{"formula": "VTaNb2C4", "sg": "I-4m2", "xc": "r2SCAN", "formation energy from the elements [eV/atom]": -0.6}
{"formula": "rock-salt YSb", "xc": "PET-OMat-S (machine-learned potential)", "formation energy from the elements [eV/atom]": -1.2, "experiment": "formation enthalpy -249.3 kJ/mol (powder, high-temperature direct synthesis calorimetry)"}
{"formula": "Ba2PaSbO6", "sg": "R3", "xc": "r2SCAN", "formation energy from the elements [eV/atom]": -2.9}
{"formula": "BeIn2Te4", "sg": "I-4", "xc": "r2SCAN", "formation energy from the elements [eV/atom]": -0.5}
{"formula": "Eu2I3Cl", "sg": "Pmc2_1", "xc": "r²SCAN+rVV10", "formation energy from the elements [eV/atom]": -2.1}
{"formula": "CaLa5In2", "sg": "I4/mmm", "xc": "PBEsol", "formation energy from the elements [eV/atom]": -0.3}
{"formula": "Mo2ReAlSi5", "sg": "Fmm2", "xc": "r2SCAN", "formation energy from the elements [eV/atom]": -0.5}
{"formula": "BaTb2MgO5", "sg": "I4/mcm", "xc": "r2SCAN", "formation energy from the elements [eV/atom]": -3.4}